Simulation summary

SevenNet-0+D3(BJ) (machine-learned potential) gives Be2Zn3Se4Te (space group R3m) ((11-20) in-plane biaxial strain of -2%) a min. optical phonon freq. at Γ (imag. as negative) of 35.20 cm^-1. PBEsol predicts that Ba2OsInO6 (space group Fm-3m) (remark: not the ground state) has a min. optical phonon freq. at Γ (imag. as negative) of -58.67 cm^-1. PET-MAD-S 1.6 (machine-learned potential) predicts that ZnCu6Si (space group P-6m2) has a min. optical phonon freq. at Γ (imag. as negative) of 93.33 cm^-1. LDA gives delafossite CuAlO2 (space group R-3m) a min. optical phonon freq. at Γ (imag. as negative) of 149.9 cm^-1. HSE06 gives MgTaAu2 (space group Pmmm) a min. optical phonon freq. at Γ (imag. as negative) of 73.15 cm^-1. PBEsol gives CaY2Au3 (space group P4/mmm) a min. optical phonon freq. at Γ (imag. as negative) of 44.44 cm^-1, an e-ph resistivity at 300 K (I ∥ ab) of 18.40 uOhm cm, a ρ_ph(300 K) along c of 26.62 uOhm cm, an EPC constant λ of 0.425 and a mean free path of electrons at 300 K of 6.358 nm. PET-MAD-S 1.6 (machine-learned potential) predicts that In4Al2PSb5 (space group P3m1) has a min. optical phonon freq. at Γ (imag. as negative) of 24.36 cm^-1. PBEsol predicts that Al4AsSb3 (space group P-4m2) (+2% strain applied along the [100] axis) has a min. optical phonon freq. at Γ (imag. as negative) of 55.92 cm^-1, an average lattice thermal conductivity at 300 K of 26.26 W/(m K), a lattice thermal conductivity perpendicular to the c axis at 300 K of 28.65 W/(m K), a c-axis κ_lat at 300 K of 21.49 W/(m K) and a directionally averaged lattice thermal conductivity at 300 K without isotope scattering of 26.70 W/(m K). r²SCAN gives RhPt2Al2 (space group P-3m1) a min. optical phonon freq. at Γ (imag. as negative) of 115.0 cm^-1. PET-OMat-S (machine-learned potential) gives LiAu2Si (space group Fm-3m) a min. optical phonon freq. at Γ (imag. as negative) of 68.50 cm^-1. N12 gives BaCaSe2 (space group P6_3/mmc) a min. optical phonon freq. at Γ (imag. as negative) of 51.66 cm^-1, a one-third of the trace of the high-frequency dielectric tensor of 5.618, a polarization-averaged long-wavelength refractive index of 2.370 and a birefringence Δn (n_e − n_o) of 0.117. r²SCAN predicts that GaAl4N5 (space group Immm) (-1.5% strain applied along the [010] axis) has a min. optical phonon freq. at Γ (imag. as negative) of 157.6 cm^-1, an average lattice thermal conductivity at 300 K of 31.68 W/(m K) and a directionally averaged lattice thermal conductivity at 300 K without isotope scattering of 31.91 W/(m K). r²SCAN predicts that Pt5GaP (space group P4/mmm) (ε = -4.5% along [110], all other strain components zero) has a min. optical phonon freq. at Γ (imag. as negative) of 63.24 cm^-1. PBEsol predicts that Sr2Au2Bi (space group P4/mbm) has a min. optical phonon freq. at Γ (imag. as negative) of 34.22 cm^-1. As measured, V2CGe (P63/mmc) has a resistivity of 21 μΩ cm (295 K). PBEsol gives V2CGe (space group R3m) a min. optical phonon freq. at Γ (imag. as negative) of 146.8 cm^-1, an e-ph resistivity at 300 K (I ∥ ab) of 17.70 uOhm cm, a ρ_ph(300 K) along c of 33.12 uOhm cm, an EPC constant λ of 0.400 and a mean free path of electrons at 300 K of 6.080 nm. Stillinger-Weber (force field) predicts that Cd3HgS2Te2 (space group P3m1) (-1% strain applied along the [0001] axis) has a min. optical phonon freq. at Γ (imag. as negative) of 36.59 cm^-1. r²SCAN gives In3SbSe2 (space group I4/mmm) (+0.8% strain applied along the [110] axis) a min. optical phonon freq. at Γ (imag. as negative) of 11.06 cm^-1. PET-OMat-S (machine-learned potential) predicts that Na2LiGaI4 (space group I4/mmm) has a min. optical phonon freq. at Γ (imag. as negative) of -103.4 cm^-1. r²SCAN predicts that Mg2CdHgSe4 (space group Pm) ((100) in-plane biaxial strain of +1.5%) has a min. optical phonon freq. at Γ (imag. as negative) of 21.41 cm^-1. PET-OMat-S (machine-learned potential) predicts that WC-type tantalum carbide has a min. optical phonon freq. at Γ (imag. as negative) of 413.7 cm^-1. MACE-MPA-0 (machine-learned potential) gives LaLuScCd3 (space group I4/mmm) a min. optical phonon freq. at Γ (imag. as negative) of 24.47 cm^-1. PBEsol predicts that silver hexafluoroantimonate (space group R-3) (remark: doubtful) has a min. optical phonon freq. at Γ (imag. as negative) of 50.60 cm^-1. PBEsol predicts that CsHF (space group C2/m) has a min. optical phonon freq. at Γ (imag. as negative) of 36.39 cm^-1, a one-third of the trace of the high-frequency dielectric tensor of 2.211 and a polarization-averaged long-wavelength refractive index of 1.487. PET-OMat-S (machine-learned potential) predicts that Ti4SiCN2 (space group Pmm2) has a min. optical phonon freq. at Γ (imag. as negative) of 113.9 cm^-1. r²SCAN predicts that Al7PAs4Sb2 (space group R3m) has a min. optical phonon freq. at Γ (imag. as negative) of 36.89 cm^-1, an average lattice thermal conductivity at 300 K of 35.80 W/(m K), a lattice thermal conductivity perpendicular to the c axis at 300 K of 43.16 W/(m K) and a directionally averaged lattice thermal conductivity at 300 K without isotope scattering of 36.19 W/(m K). PET-MAD-S 1.6 (machine-learned potential) predicts that Y2Zn2AsSbO2 (space group P4mm) has a min. optical phonon freq. at Γ (imag. as negative) of 49.93 cm^-1, an average lattice thermal conductivity at 300 K of 2.776 W/(m K), a lattice thermal conductivity perpendicular to the c axis at 300 K of 3.635 W/(m K), a c-axis κ_lat at 300 K of 1.059 W/(m K) and a directionally averaged lattice thermal conductivity at 300 K without isotope scattering of 2.785 W/(m K). HSE06 gives Zr2AgCd (space group P4/mmm) a min. optical phonon freq. at Γ (imag. as negative) of 90.96 cm^-1. PET-OMAD-S+D3(BJ) (machine-learned potential) predicts that CdZn4SSe4 (space group I-4m2) has a min. optical phonon freq. at Γ (imag. as negative) of 37.96 cm^-1. SevenNet-l3i5 (machine-learned potential) predicts that BaLaGa2O6 (space group Fm-3m) has a min. optical phonon freq. at Γ (imag. as negative) of -156.7 cm^-1. HSE06 predicts that LiZn2ScSe4 (space group I-42m) has a min. optical phonon freq. at Γ (imag. as negative) of 71.64 cm^-1. EAM (force field) predicts that Mg4Co (space group I4/m) has a min. optical phonon freq. at Γ (imag. as negative) of 132.3 cm^-1. LDA gives PbCdBr2I2 (space group C2/m) a min. optical phonon freq. at Γ (imag. as negative) of 32.65 cm^-1.